## C4H5N2 (P21/c, Z = 4, 293 K, diffraction)
Experimental results
cell volume V: 385 Å³

## Tm(OH)3 (P63/m, 14 atoms per cell, single crystal, single-crystal XRD)
Experimental results
cell volume V: 117 Å³

## Ce2O3 (hexagonal, P-3m1, 5 atoms per cell)
Experimental results
cell volume V: 79 Å³

## CeB2Rh3 (P6/mmm, Z = 1, diffraction)
Experimental results
cell volume V: 80 Å³

## TbCoC (P42/mmc, Z = 2, X-ray diffraction)
Experimental results
cell volume V: 92 Å³

## KHg2SCl3O3 (Cmc21, 40 atoms per cell)
Experimental results
cell volume V: 876 Å³

## In2O3 (bcc cubic, Ia-3, 80 atoms per cell)
Experimental results
cell volume V: 1040 Å³

## MnPt3 (Pm-3m, 4 atoms per cell, diffraction)
Experimental results
cell volume V: 59 Å³